Computed values

| compound | symmetry | system | measured | method | remark | volume [Å³ per atom] |
|---|---|---|---|---|---|---|
| intermetallic MnPd6Bi | P4/mmm | - | - | r²SCAN | - | 16.1 |
| barium gallium germanide (Ba3Ga2Ge2) | Immm | under biaxial strain of +1.2% in the (001) plane | - | GGA-PBEsol | - | 30.8 |
| Cr3FeCo4 | I4/mmm | +1.5% biaxial strain in the (001) plane | - | MEAM (force field) | doubtful: it relaxed to a cell whose proportions differ from the given one's by over 8% | 11.4 |
| cubic niobium stannide | - | - | volume = 18.42 Å³/atom (diffraction) | GGA-PBEsol | - | 18.1 |
| sodium scandium neptunium selenide (Na3Sc2NpSe6) | C2/m | - | - | r²SCAN | - | 24.4 |
| intermetallic Ba5Ag2Au | C2/c | - | - | r²SCAN | - | 44.0 |
| cesium silver copper chloride (Cs3AgCu2Cl8) | C2/m | - | - | r2SCAN+rVV10 | - | 29.1 |
| calcium copper oxide (CaCuO2) | Cmmm | - | - | HSE | - | 11.8 |
| Na4Y2ScInSe8 | C2/m | - | - | r²SCAN | - | 24.6 |
| barium carbonate | Imm2 | - | BaCO3 (Pnma): volume = 15.23 Å³/atom (298 K, diffraction) | SevenNet-0 (machine-learned potential) | - | 16.8 |
| intermetallic HfTi2Au | P4/mmm | - | - | HSE | - | 18.4 |
| C6Br6 | P21/c | -1.5% biaxial strain in the (100) plane | - | CHGNet 0.3.0+D3(BJ) (machine-learned potential) | doubtful: it relaxed to a cell whose proportions differ from the given one's by over 8% | 20.0 |
| SnTa2S4Se2 | C2/m | - | - | HSE06+D3(BJ) | - | 20.1 |
| intermetallic Ti4WCo3 | P4/mmm | - | - | r2SCAN+rVV10 | - | 13.6 |
| silver tin selenide (Ag8SnSe6) | Pmn21 | - | volume = 22.80 Å³/atom (diffraction) | r²SCAN | - | 23.2 |
| intermetallic Sc3AuIn2 | P4/mmm | - | - | HSE | - | 21.5 |